## CaAl2O4 (P2_1/m), H(O) defect (site 3 of 4), H doping level: 6.25%
HLE17 results
calculated widest gap near the Fermi level: 5.029 eV

## SrAl2O4 (Ama2), N(O) defect (site 1 of 3), N doping level: 12.5%
r2SCAN+D3(BJ) results
remark: doubtful
calculated widest gap near the Fermi level: 2.281 eV
lab value: undoped SrAl2O4 (P21): optical gap 6.5 eV (onset of fundamental absorption in VUV spectra)

## H8CdCuO4Cl4 (P-1)
DFT (LDA) results
calculated widest gap near the Fermi level: 2.426 eV
calculated gap between filled and empty levels: 0.475 eV

## Hg5Zn3Te8 (P1), neutral V(Te) defect (site 4 of 8), 32-site supercell
DFT (LDA) results
calculated widest gap near the Fermi level: 0.363 eV
calculated gap between filled and empty levels: 0.363 eV

## α-PbO2-type TiO2, Mn(Ti) defect, substituted fraction x = 1/8
hybrid DFT (HSE06) results
calculated widest gap near the Fermi level: 2.993 eV
calculated gap between filled and empty levels: 2.993 eV
net spin moment of the cell: 3 μB
largest spin moment on one atom: 2.752 μB
lab value: TiO2 (Pbcn): optical gap 3.18 eV (nanostructure, roughly, taken as an indirect gap, at an unstated temperature, by EELS and diffuse reflectance, on a nanocrystalline powder)

## In5GaAs2Sb4 (P1), neutral As-on-Sb antisite (site 4 of 4), 36-atom cell
PBE0 results
remark: doubtful
calculated widest gap near the Fermi level: 0.726 eV
calculated gap between filled and empty levels: 0.726 eV

## Mg3ZnO4 (P-43m), Cl(O) defect, substituted fraction x = 1/16
DFT (LDA) results
calculated widest gap near the Fermi level: 2.565 eV
calculated gap between filled and empty levels: 0.000 eV

## In2Al2P3As (Fmm2), neutral As-on-In antisite, 32-atom cell
DD-RSH-CAM results
calculated widest gap near the Fermi level: 0.808 eV
calculated gap between filled and empty levels: 0.808 eV

## Cs2AuBi (Cmcm)
PBEsol0 results
calculated widest gap near the Fermi level: 2.010 eV
calculated gap between filled and empty levels: 2.010 eV

## Cd2Hg2SeTe3 (Amm2), S(Te) defect (site 2 of 2), substituted fraction x = 1/12
CAM-B3LYP results
calculated widest gap near the Fermi level: 2.712 eV
calculated gap between filled and empty levels: 2.712 eV

## Sn3O4 (P21/c), Se substituting for Sn (6-fold site), 1 in 12
hybrid DFT (HSE06) results
calculated widest gap near the Fermi level: 1.962 eV
calculated gap between filled and empty levels: 1.962 eV
lab value: Sn3O4 (P21/c): band gap 2.46 eV (powder, nanostructure, UV-vis diffuse reflectance)

## MgZn4O5 (R3m)
hybrid DFT (HSE06) results
calculated widest gap near the Fermi level: 2.687 eV
calculated gap between filled and empty levels: 2.687 eV
lab value: Zn0.8Mg0.2O (alloy, wurtzite, P63mc): optical gap 3.75 eV (film, 300 K, nominal composition, Mg fraction 0.1725 by EDX, Tauc plot of absorption)

## CaBi2O4 (C2/m), Sb substituting for Bi, 1 in 8
SCAN0 results
calculated widest gap near the Fermi level: 3.593 eV
calculated gap between filled and empty levels: 3.593 eV

## Al3PAs2 (P6_3mc)
hybrid DFT (HSE06) results
calculated widest gap near the Fermi level: 2.368 eV
calculated gap between filled and empty levels: 2.368 eV

## HfGe2SiO8 (C2/m), neutral Ge vacancy, 24-atom cell
DD-RSH-CAM results
remark: doubtful
calculated widest gap near the Fermi level: 4.361 eV

## SrO4Cl2, nanosheet
HSE03 results
calculated widest gap near the Fermi level: 4.433 eV
calculated gap between filled and empty levels: 4.433 eV